Simulation summary

crystal  symmetry  system  functional  volume per atom [Å3/atom]  lab value
CaAuAs  P6$_3$/mmc, no. 194  -  r2SCAN  22.4  -
fluorite cadmium(II) fluoride  -  at a pressure of 12 GPa  r2SCAN  11.9  CdF2 (Fm-3m) at ambient pressure: volume 13.03 Å³/atom (diffraction)
ThZrN$_2$S  P3m1, no. 156  -  r2SCAN  17.0  -
Ta$_2$NbCN$_2$  P3m1, no. 156  -  PBE  11.1  -
wurtzite aluminium nitride  P6$_3$mc, no. 186  -  AM05  10.5  volume 10.43 Å³/atom (diffraction)
LiCuFe2S4  I-4  -  r2SCAN  18.7  -
CoBe$_5$  F$\bar{4}$3m, no. 216  -  PBE  8.1  -
ZrInN$_2$  P4/mmm, no. 123  -  LDA  12.3  -
LaPb$_3$  Pm$\bar{3}$m, no. 221  -  PBE  30.8  volume 29.52 Å³/atom (diffraction)
BeZn$_2$S$_3$  P3m1, no. 156  (10$\bar{1}$0) in-plane biaxial strain of +1%  PBEsol  17.8  -
TlSbSe$_2$  P6$_3$mc, no. 186  -  r2SCAN+rVV10  28.4  TlSbSe2 (Cmmm): volume 28.21 Å³/atom (diffraction)
InSbSeTe$_2$  R3m, no. 160  -  PBE+D3(BJ)  28.8  -
CaCdZnN$_2$  P3m1, no. 156  -  r2SCAN  14.0  -
LiAcH3  Pm-3m  -  r2SCAN  12.1  -
antifluorite dilithium selenide  -  uniaxial strain ε = -2% along [111]  PET-MAD-S 1.6 (machine-learned potential)  17.6  unstrained Li2Se (Fm-3m): volume 18.05 Å³/atom (diffraction)
rock-salt calcium sulphide  -  uniaxial strain ε = +1.2% along [001]  PBEsol  22.5  unstrained CaS (Fm-3m): volume 23.03 Å³/atom (diffraction)